* Hf11Co4Al9 (space group Cmmm): DFT (r2SCAN) volume 17.4 Å³ per atom
* Y8P3OS4 (space group R-3m): DFT (r2SCAN) electrons per atom (filled shells, Y 4d) 1.9, band centre from the Fermi level (filled shells, Y 4d) -3.65 eV, electrons per atom (filled shells, P 3p) 3.9, band centre from the Fermi level (filled shells, P 3p) -3.55 eV, electrons per atom (filled shells, O 2p) 5.0, band centre from the Fermi level (filled shells, O 2p) -5.40 eV
* Ti2V2Mo5 (space group P1): DFT (r2SCAN) states at the Fermi level per eV per atom of its element (Ti 3d) 1.00, states at the Fermi level per eV per atom of its element (V 3d) 1.07, states at the Fermi level per eV per atom of its element (Mo 4d) 0.52
* vacancy-ordered double perovskite Rb2SnCl6 (space group Fm-3m): hybrid DFT (HSE06) calculated smallest direct gap 3.924 eV [experiment: optical gap = 4.42 eV (powder, diffuse reflectance)]
* Cs2RaP2O6 (space group R-3m): DFT (r2SCAN) mean electron mass 0.60 electron masses
* RbInO2 (space group R-3m): r2SCAN+rVV10 density 6.30 g/cm³, energy above competing phases -73 meV/atom, cohesive energy 4.11 eV/atom
* ZnIn4As4Se (space group R3m): DFT (PBEsol) volume 27.2 Å³ per atom
* Sc8As4S3 (space group C2/m): DFT (r2SCAN) colour CIELAB (L*) 62, colour CIELAB (a*) -5, colour CIELAB (b*) -3, colour CIELAB (C*) 6
* RbK3Cd2H8 (space group P-3m1): DFT (r2SCAN) distance to the next valence band 0.19 eV
* Cu2ZrTe2Se (space group C2/m): HSE06 + spin-orbit coupling undoped Seebeck coefficient (third, 600 K) -132 μV/K, undoped Seebeck coefficient (third, 900 K) -81 μV/K
* Mn2VAl (space group Fm-3m), (110) face: DFT (r2SCAN) work function 4.50 eV
* NiPtSi4 (space group P21212): MACE-MPA-0 (machine-learned potential) (remark: without LO-TO splitting) top optical phonon 387 cm⁻¹
* C22H38N2O6S2 (space group P-1): r2SCAN+rVV10 nearest neighbours (H–N) 1.04 Å, nearest neighbours (C–H) 1.08 Å, nearest neighbours (C–C) 1.37 Å, nearest neighbours (O–S) 1.46 Å
* Co3Sb4O6F6 (space group R3): r2SCAN+U and HSE06 strongest infrared line 712 cm-1, strongest infrared line's intensity 2379 km/mol, total infrared intensity 9020 km/mol, highest polar longitudinal frequency 769 cm-1
* KMgSbCl6 (space group P312), Ge(Sb), 16.7% Ge doping: r2SCAN+rVV10 net spin moment of the cell 1 μB, largest spin moment on one atom 0.292 μB
* Sr3Al2As4 (space group C2/c), calculated at 300 K: r2SCAN+rVV10 lattice thermal conductivity 2.0 W/(m K), isotopically pure lattice thermal conductivity 2.0 W/(m K), lattice thermal conductivity in 100 nm grains 1.4 W/(m K), lattice thermal diffusivity 1.4 mm²/s, isochoric heat capacity 1.46 MJ/(m³ K), heat capacity weighted anharmonic linewidth percent of frequency 1.3
* Ca2Sb2O7 (space group Fd-3m), CB electrons: HSE06 + spin-orbit coupling Seebeck coefficient at 600 K (doping 1e+18 per cm³) -429 μV/K, Seebeck coefficient at 600 K (doping 1e+19 per cm³) -237 μV/K, Seebeck coefficient at 600 K (doping 1e+20 per cm³) -83 μV/K
* SiS2 (space group P21/c), As(Si), growth conditions most conducive to defect formation: r2SCAN+rVV10 with HSE06 band edges formation energy with Fermi level at valence band top (charge +1) -0.61 eV, formation energy with Fermi level at valence band top (charge 0) 1.08 eV, formation energy with Fermi level at valence band top (charge -1) 3.20 eV
* Ag2SbS3 (space group Imm2): r2SCAN+rVV10 shear modulus 7.9 GPa, Young's modulus 21.9 GPa, Poisson ratio 0.39, density 5.24 g/cm³, hydrostatic bulk modulus 7.7 GPa, universal anisotropy index 23
* SrNbWO6 (space group P42/mmc): DFT (r2SCAN) calculated band gap 0.00 eV
* a-Sb40Se28S32 (at.%): r2SCAN+rVV10 (remark: a learned potential made the glass) harmonic heat capacity (100 K) 0.213 J/(g K), harmonic heat capacity (150 K) 0.253 J/(g K), harmonic heat capacity (200 K) 0.273 J/(g K), harmonic heat capacity (250 K) 0.285 J/(g K), harmonic heat capacity (300 K) 0.291 J/(g K), harmonic heat capacity (400 K) 0.298 J/(g K)
* monoclinic Ga2O3: DFT (r2SCAN) elastic constant (C46) 19.1 GPa
* GeP2S6 (space group R3): r2SCAN+rVV10 vibrational free energy (50 K) 50 meV/atom, vibrational free energy (100 K) 48 meV/atom, vibrational free energy (200 K) 34 meV/atom, vibrational free energy (298 K) 12 meV/atom, vibrational free energy (600 K) -95 meV/atom, vibrational free energy (1000 K) -294 meV/atom
* K2TlSbCl6 (space group R3): hybrid DFT (HSE06) calculated widest gap near the Fermi level 3.353 eV, calculated gap between filled and empty levels 3.353 eV
* 3R-Lu2CCl2: r2SCAN+rVV10 and r2SCAN electron Frohlich coupling 1.53, electron polaron binding 75 meV, electron polaron mass 0.78 m_e, hole Frohlich coupling 2.57, hole polaron binding 128 meV, mean longitudinal polar phonon 49 meV
* TaTi2Mo3Al2 (space group C2): SevenNet-l3i5 (machine-learned potential) bulk modulus 168 GPa
* ordered MoS1.5Se0.5 (space group Pmc21), nanosheet, 3-layer slab: r2SCAN+D3(BJ) cleavage energy 0.49 J/m²
* KBi4F13 (space group I-4), K(Bi): r2SCAN with HSE06 band edges (remark: further charges may be stable) emission width at 300 K (electron capture at charge -1) 0.98 eV
* Ni3Ga2As (space group P-6m2), (11-21) face, without spin polarization: DFT (r2SCAN) surface energy 1.39 J/m²
* CuFeO2 (space group P-1): r2SCAN+U largest atomic moment 3.73 μB, magnetisation 0.00 T [experiment: CuFeO2 (delafossite, rhombohedral, R-3m): saturation moment per atom = 1.25 μB (powder, in a saturating field, 8 K, pulsed-field magnetization); CuFeO2 (R-3m): ordered moment = 4.4 μB (for Fe, by neutron diffraction)]
* CuZn11Mo12O48 (space group P1): r2SCAN shifted to the HSE06 gap onset of direct absorption at 1 per μm 4.84 eV, calculated onset above band gap 0.79 eV, onset of direct absorption at 10 per μm 6.50 eV, direct absorption at 589 nm 0.00 per μm, efficiency of an ideal solar cell 0.5 μm thick by direct absorption 0.0 %
* ScAgAuIn (space group F-43m): DFT (r2SCAN) bulk modulus 107 GPa